First-principles data

At the GGA-PBEsol level, Ti3Cu4 (I4/mmm) (+2.4% biaxial strain in the (001) plane) shows a volume of 14 Å³/atom. Measurements on unstrained Ti3Cu4 (I4/mmm) find a volume of 13.86 Å³/atom (diffraction).
According to r2SCAN with spin–orbit coupling, dipotassium pentaselenide (P2$_{1}$2$_{1}$2$_{1}$) has a valence spin splitting of 29 meV, a valence spin splitting coefficient α of 0.19 eV Å and a conduction spin splitting of 21 meV.
At the r2SCAN meta-GGA level, Ag$_{2}$NiMn$_{2}$S$_{6}$ (C2/m) shows an elastic constant (C44) of 1.1 GPa, an elastic constant (C55) of 7.1 GPa, an elastic constant (C66) of 37.0 GPa, an elastic constant (C15) of -6.4 GPa, an elastic constant (C25) of -3.2 GPa and an elastic constant (C35) of -25.1 GPa.
According to r2SCAN with HSE06 band edges, a N substitutional on O in thortveitite-type scandium pyrosilicate (Wyck. 4i, x/a = 0.39, y/b = 0, z/c = 0.72) (remark: further charges may be stable) has an emission width at 300 K (electron capture at charge 0) of 0.80 eV.